Computed values

r2SCAN meta-GGA predicts that TiO₂-B (110) (outermost layer O, subsurface O and Ti) has a surface energy of 0.8 J/m². Experimentally, TiO2 (rutile, P42/mnm) has a mean surface energy of 2.2 J/m² (anhydrous surface).

r2SCAN meta-GGA predicts that amorphous Ni78Hf22 (remark: a learned potential made the glass; some cells are partly ordered) has a density of 11.2 g/cm³.

r2SCAN meta-GGA predicts that Li₄BiSc₃S₈ (R3̄m) has an energy above hull of 21 meV/atom, a cohesive energy of 4.48 eV/atom, a density of 3.45 g/cm³ and a formation energy with spin-orbit coupling of -1.685 eV/atom.

r2SCAN meta-GGA gives the neutral V(Ta) defect in TaO₂ (I4₁/a) (Ta-rich) a formation energy of 0.8 eV.

r2SCAN meta-GGA gives Mg₆RhIr₂ (P3̄m1) a plasma frequency of 4.84 eV, a rms Fermi velocity of 6.82 ×10⁵ m/s, a resistivity times mean free path of 15.0 ×10⁻¹⁶ Ω m², a lowest plasma frequency of 4.14 eV, a highest plasma frequency of 5.15 eV and a resistivity times mean free path along best axis of 13.6 ×10⁻¹⁶ Ω m².

HSE06 hybrid DFT predicts that K₃Sr₁₆Sm₅SbAsS₂₂ (Cm) (remark: 4f levels left out) has a calculated band gap with spin-orbit coupling of 1.86 eV.

r2SCAN meta-GGA predicts that the neutral V(Ti) defect (site 2 of 3) in Ti₂Se₃ (P3̄1c) (40-atom cell) has a mean outward shift of the defect site's first shell of neighbours of 0.017 Å and a largest shift of a host atom of 0.084 Å.

RPBE gives SrGeO3 (Pm-3m) an isotropic shear modulus of 107 GPa, an isotropic Young's modulus of 257 GPa, an isotropic Poisson's ratio of 0.198, an elastic constant C11 of 248 GPa, an elastic constant C12 of 88.5 GPa and an elastic constant C13 of 88.5 GPa.

HSE06 hybrid DFT gives RbLaMnS₃ (Cmcm) a calculated band gap of 3.0 eV.

r2SCAN+rVV10 predicts that 1T-CoTe₂ has a field gradient Vzz (Co) of 1.66 ×10²¹ V/m², a field gradient's asymmetry (Co) of 0.00, a quadrupole coupling size (Co) of 16.8 MHz, a highest NQR line (Co) of 3.60 MHz, a field gradient Vzz (Te) of 1.26 ×10²¹ V/m² and a field gradient's asymmetry (Te) of 0.00.

r2SCAN meta-GGA gives La₄CoPt (C2/c) a field gradient Vzz (Co) of -12.8 ×10²¹ V/m², a field gradient's asymmetry (Co) of 0.30, a quadrupole coupling size (Co) of 130 MHz and a highest NQR line (Co) of 27.6 MHz.

mBEEF predicts that C15 TaV2 (Fd-3m) (-1% uniaxial strain along [110]) has a volume of 15 Å³ per atom. Experiment gives unstrained TaV2 (Fd-3m) a volume of 15.29 Å³/atom (diffraction).

r2SCAN + spin-orbit coupling gives Nb₂FeCo₃ (P6₃/mmc) an orbital moments (spins along a, Nb) of 0.001 μB, an orbital moments (spins along a, Fe) of 0.047 μB, an orbital moments (spins along a, Co) of 0.081 μB, an orbital moments (spins along [120], Nb) of -0.003 μB, an orbital moments (spins along [120], Fe) of 0.047 μB and an orbital moments (spins along [120], Co) of 0.076 μB.

r2SCAN+U predicts that Na₂TlPuCl₈ (P2/m) has a field gradient Vzz (Na) of 0.38 ×10²¹ V/m², a field gradient's asymmetry (Na) of 0.05, a quadrupole coupling size (Na) of 0.968 MHz, a highest NQR line (Na) of 0.484 MHz, a field gradient Vzz (Tl) of -21.9 ×10²¹ V/m² and a field gradient's asymmetry (Tl) of 0.37.

revTPSS gives LiMgIr4Sn4 (Pmm2) (1 + 1 superlattice) (remark: doubtful: it includes the strain energy of another functional's geometry) a formation energy of -0.3 eV per atom.

HSE06 hybrid DFT predicts that In₆PAs₃Sb₂ (P4̄m2) has a calculated smallest direct gap of 0.235 eV.

r2SCAN+rVV10 predicts that a rutile RuO₂(101)/rhombohedral Te₄O₉(0001) stack (remark: this method failed a lab check: work of separation) has a work of separation of 0.415 J/m².

r2SCAN meta-GGA predicts that NaAtO2F2 (Cmcm) has a mean Bader charge (Na) of 0.91 e, a mean Bader charge (At) of 2.86 e, a mean Bader charge (O) of -1.13 e and a mean Bader charge (F) of -0.75 e.

r2SCAN meta-GGA predicts that Cd2SnS2Te (P-3m1) has a density of 6.101 g/cm³, a mean distance to the nearest neighbour of 2.850 Å, a lattice constant a of 4.117 Å, a lattice constant c of 9.923 Å and a mean distance from the Cd site to its 6 nearest neighbours of 2.894 Å.

SevenNet-0 (machine-learned potential) gives Ca₂MgO₃ (P3̄m1) a lowest optical phonon at the zone centre (negative if imaginary) of 150.1 cm⁻¹.

HSE06 hybrid DFT predicts that ZnMnCr₄Te₈ (F4̄3m) has a calculated band gap of 0.3 eV.

r2SCAN meta-GGA gives EuC₂O₂N₂ (R3c) a spontaneous polarisation of 3.3 μC/cm², a switching barrier upper bound of 24.6 meV/atom, a polar well depth upper bound of 16.6 meV/atom, an ideal switching field upper bound of 314 MV/cm and a non-polar reference's energy above the crystal of 16.6 meV/atom.

r2SCAN+rVV10 gives RhSe6Cl3 (R-3c) an electron mass (in the ab plane) of 2.4 m_e and an electron mass (along c) of 0.80 m_e.

HSE06 hybrid DFT gives Ag₂CuF₄ (Cmce) (+0.5% biaxial strain in the (001) plane) a magnetic moment of 0.1 μB per atom.

r2SCAN+rVV10 gives C₁₀H₁₂O₄ (P1̄) an elastic constant (C45) of 1.3 GPa, an elastic constant (C46) of 1.8 GPa and an elastic constant (C56) of 1.3 GPa.

r2SCAN+rVV10 predicts that C₇H₇MnN₇O (Cc) has a bulk modulus of 17 GPa.

r2SCAN + spin-orbit coupling gives RbCu₃S₂ (C2/m) (remark: The undoped crystal's own electrons and holes change the coefficient by 10 μV/K or more up to 10¹⁹ per cm³ at 900 K, and the second set's often at heavier doping and lower temperature too. Those values hang on the gap, and on giving electrons and holes the same relaxation time. r2SCAN usually makes a gap too narrow. HSE06 gives these bands a gap of 1.54 eV) a undoped conductivity over relaxation time (600 K) of 0.0035 ×10¹⁸ per Ω m s and a undoped conductivity over relaxation time (900 K) of 0.074 ×10¹⁸ per Ω m s.

r2SCAN0 predicts that Y₂S₂BrI (Pmm2) has a calculated smallest direct gap of 4.637 eV.

r2SCAN+rVV10 predicts that 2H-SnS₂ (at 600 K) has a median speed (heat carriers along the worst direction) of 1.5 km/s and a median lifetime (heat carriers along the worst direction) of 37 ps.

r2SCAN+rVV10 gives CaIn₄SnSe₈ (R3m) a calculated band gap of 0.0 eV.

PET-OMat-S (machine-learned potential) gives YMn₂Ga₂ (I4/mmm) (remark: not the ground state) an elastic constant C44 of 61.14 GPa and a Poisson's ratio (Hill average) of 0.291.

r2SCAN meta-GGA predicts that Ta₃W (110) (Cmcm) (outermost layer TaW, subsurface 2 Ta) has a work function of 4.1 eV.